At the r2SCAN meta-GGA level, In2MoO6 (No. 136) shows a band gap pressure coefficient of 11.2 meV/GPa, a calculated volume deformation potential of the band gap aV of -2.10 eV, a calculated derivative of the smallest direct gap with respect to ln V of -2.10 eV and a K of 188 GPa. According to r²SCAN+U, Fe2O(BO3) warwickite (No. 14) has a band gap pressure coefficient of -10.6 meV/GPa, a calculated volume deformation potential of the band gap aV of 1.63 eV, a calculated derivative of the smallest direct gap with respect to ln V of 1.62 eV, a logarithmic volume derivative of the magnetic moment of 0.09 and a K of 154 GPa. According to r2SCAN meta-GGA, strontium metasilicate (No. 2) has a band gap pressure coefficient of 67.1 meV/GPa, a calculated volume deformation potential of the band gap aV of -4.78 eV, a calculated derivative of the smallest direct gap with respect to ln V of -4.78 eV and a K of 71.2 GPa. Experiment gives SrSiO3 (Pm-3m) a bulk modulus of 211 GPa (diamond-anvil cell P-V data). According to r²SCAN+rVV10, Sr4BiPO (No. 107) has a band gap pressure coefficient of -24.1 meV/GPa, a calculated volume deformation potential of the band gap aV of 1.10 eV, a calculated derivative of the smallest direct gap with respect to ln V of 1.23 eV and a K of 45.7 GPa. At the r2SCAN meta-GGA level, MgZrNi2Bi2 (No. 122) shows a band gap pressure coefficient of 1.9 meV/GPa, a calculated volume deformation potential of the band gap aV of -0.18 eV, a calculated derivative of the smallest direct gap with respect to ln V of 0.29 eV and a K of 97.7 GPa. According to r²SCAN+rVV10, BaPt(CN)4·4H2O (No. 15) has a band gap pressure coefficient of -256 meV/GPa, a calculated volume deformation potential of the band gap aV of 7.27 eV, a calculated derivative of the smallest direct gap with respect to ln V of 7.27 eV and a K of 28.4 GPa. According to r2SCAN meta-GGA, Li3N (P6/mmm) has a band gap pressure coefficient of 51.0 meV/GPa, a calculated volume deformation potential of the band gap aV of -2.87 eV, a calculated derivative of the smallest direct gap with respect to ln V of -3.12 eV and a K of 56.3 GPa. According to r2SCAN meta-GGA, Ag3AlF6 (C2/m) has a band gap pressure coefficient of -26.9 meV/GPa, a calculated volume deformation potential of the band gap aV of 1.67 eV, a calculated derivative of the smallest direct gap with respect to ln V of 1.46 eV and a K of 62.4 GPa. At the r2SCAN meta-GGA level, Sr3SF3 (No. 148) shows a band gap pressure coefficient of 32.9 meV/GPa, a calculated volume deformation potential of the band gap aV of -1.70 eV and a K of 51.7 GPa. According to r²SCAN+U, BaSrNbWO6 (F-43m) has a band gap pressure coefficient of -29.5 meV/GPa, a calculated volume deformation potential of the band gap aV of 5.13 eV, a calculated derivative of the smallest direct gap with respect to ln V of 3.86 eV, a logarithmic volume derivative of the magnetic moment of 0.52 and a K of 174 GPa. According to r2SCAN meta-GGA, BaCuV2O7 (Pnma) has a band gap pressure coefficient of 5.6 meV/GPa, a calculated volume deformation potential of the band gap aV of -0.46 eV, a calculated derivative of the smallest direct gap with respect to ln V of -0.76 eV, a logarithmic volume derivative of the magnetic moment of 0.03 and a K of 80.8 GPa. At the r²SCAN+rVV10 level, zirconium phosphite (No. 147) shows a band gap pressure coefficient of -11.0 meV/GPa, a calculated volume deformation potential of the band gap aV of 0.25 eV, a calculated derivative of the smallest direct gap with respect to ln V of 0.25 eV and a K of 22.4 GPa. According to r²SCAN+U, ScTaVO6 (No. 102) has a band gap pressure coefficient of -2.4 meV/GPa, a calculated volume deformation potential of the band gap aV of 0.54 eV, a calculated derivative of the smallest direct gap with respect to ln V of 0.58 eV, a logarithmic volume derivative of the magnetic moment of 0.51 and a K of 229 GPa. According to r²SCAN+rVV10, LaYSe3 (No. 62) has a band gap pressure coefficient of -31.1 meV/GPa, a calculated volume deformation potential of the band gap aV of 2.19 eV, a calculated derivative of the smallest direct gap with respect to ln V of 2.31 eV and a K of 70.3 GPa. According to r2SCAN meta-GGA, Ag2CrO5 (No. 15) has a band gap pressure coefficient of -20.4 meV/GPa, a calculated volume deformation potential of the band gap aV of 1.11 eV, a calculated derivative of the smallest direct gap with respect to ln V of 0.40 eV, a logarithmic volume derivative of the magnetic moment of 0.23 and a K of 54.5 GPa. According to r2SCAN meta-GGA, K2Mg2TeO6 (No. 12) has a band gap pressure coefficient of 71.8 meV/GPa, a calculated volume deformation potential of the band gap aV of -5.72 eV, a calculated derivative of the smallest direct gap with respect to ln V of -5.81 eV and a K of 79.6 GPa. At the r²SCAN+rVV10 level, Mg2Al2Te5 (No. 164) shows a band gap pressure coefficient of -62.5 meV/GPa, a calculated volume deformation potential of the band gap aV of 1.90 eV, a calculated derivative of the smallest direct gap with respect to ln V of -3.25 eV and a K of 30.4 GPa. According to r²SCAN+rVV10, C12H12O2 (No. 14) has a band gap pressure coefficient of -123 meV/GPa, a calculated volume deformation potential of the band gap aV of 1.56 eV, a calculated derivative of the smallest direct gap with respect to ln V of 1.41 eV and a K of 12.7 GPa. At the r²SCAN+U level, GaTaVO6 (No. 102) shows a band gap pressure coefficient of 0.6 meV/GPa, a calculated volume deformation potential of the band gap aV of -0.14 eV, a calculated derivative of the smallest direct gap with respect to ln V of -0.14 eV, a logarithmic volume derivative of the magnetic moment of 0.50 and a K of 243 GPa. According to r²SCAN+rVV10, Ag3TaF8 (No. 21) has a band gap pressure coefficient of -130 meV/GPa, a calculated volume deformation potential of the band gap aV of 1.88 eV, a calculated derivative of the smallest direct gap with respect to ln V of 1.89 eV and a K of 14.4 GPa. According to r²SCAN+U, epsilon-ferric oxyhydroxide has a band gap pressure coefficient of -12.2 meV/GPa, a calculated volume deformation potential of the band gap aV of 1.75 eV, a calculated derivative of the smallest direct gap with respect to ln V of 1.86 eV, a logarithmic volume derivative of the magnetic moment of 0.06 and a K of 144 GPa. In experiments on it, the bulk modulus is 135 GPa (synchrotron X-ray diffraction). At the r2SCAN meta-GGA level, Ba2MoO5 (No. 107) shows a band gap pressure coefficient of -52.1 meV/GPa, a calculated volume deformation potential of the band gap aV of 1.85 eV, a calculated derivative of the smallest direct gap with respect to ln V of 1.42 eV and a K of 35.4 GPa. According to r2SCAN meta-GGA, Li2Ca4Si4O13 (No. 2) has a band gap pressure coefficient of 56.2 meV/GPa, a calculated volume deformation potential of the band gap aV of -4.78 eV, a calculated derivative of the smallest direct gap with respect to ln V of -4.77 eV and a K of 85.0 GPa. At the r²SCAN+rVV10 level, C13H10ClNO3S (P-1) shows a band gap pressure coefficient of -83.6 meV/GPa, a calculated volume deformation potential of the band gap aV of 1.14 eV, a calculated derivative of the smallest direct gap with respect to ln V of 0.80 eV and a K of 13.6 GPa.